compound & space group & case & functional & average volume per atom [Å³ per atom] & lab value \\
\hline
yttrium sesquibromide & C2/m, No. 12 & - & r2SCAN+rVV10 & 29 & - \\
Ru4 Sc1 Sn3 & I4/mmm, No. 139 & - & DFT (PBEsol) & 16 & - \\
WC-type tantalum(III) nitride & - & (10-10)-plane biaxial strain: -1.2% & DFT (PBEsol) & 10 & unstrained TaN (P-6m2): volume 10.78 Å³/atom (diffraction) \\
Au1 In5 La1 & P4/mmm, No. 123 & - & r2SCAN meta-GGA & 26 & - \\
C$_{8}$H$_{16}$Cl$_{2}$O$_{2}$Pt & C2/c, No. 15 & - & r2SCAN+rVV10 & 10 & - \\
PbTmInBr6 & P-31c & - & r2SCAN+rVV10 & 36 & - \\
Sr2ZnO3 & C2/c & - & r2SCAN meta-GGA & 15 & - \\
Ca1 O6 Sr2 W1 & P2$_{1}$/c, No. 14 & - & r2SCAN meta-GGA & 14 & volume 13.84 Å³/atom (293 K, diffraction) \\
Ga2 Nb1 Ti3 & P-3m1, No. 164 & - & r2SCAN meta-GGA & 16 & - \\
La2NiSi & Amm2 & - & r2SCAN+rVV10 & 24 & - \\
As3 Ge1 Pt4 Sr2 & P-4m2, No. 115 & - & r2SCAN meta-GGA & 20 & - \\
N3 Nb1 V1 Zr1 & Imm2, No. 44 & (001)-plane biaxial strain: -0.8% & DFT (PBEsol) & 10 & - \\
Cl1 N3 Pb1 & P2$_{1}$/m, No. 11 & under uniaxial strain of +0.8% in the [001] direction & r2SCAN meta-GGA & 17 & - \\
Ge2 S1 Sn1 Te2 & P-3m1, No. 164 & - & DFT-LDA & 25 & - \\
Nb3 W5 & Im-3m, No. 229 & (001)-plane biaxial strain: -3.6% & HSE06 hybrid DFT & 16 & - \\
Ag4Cu3Al & I4/mmm & +1.2% uniaxial strain along [001] & DFT (PBEsol) & 14 & - \\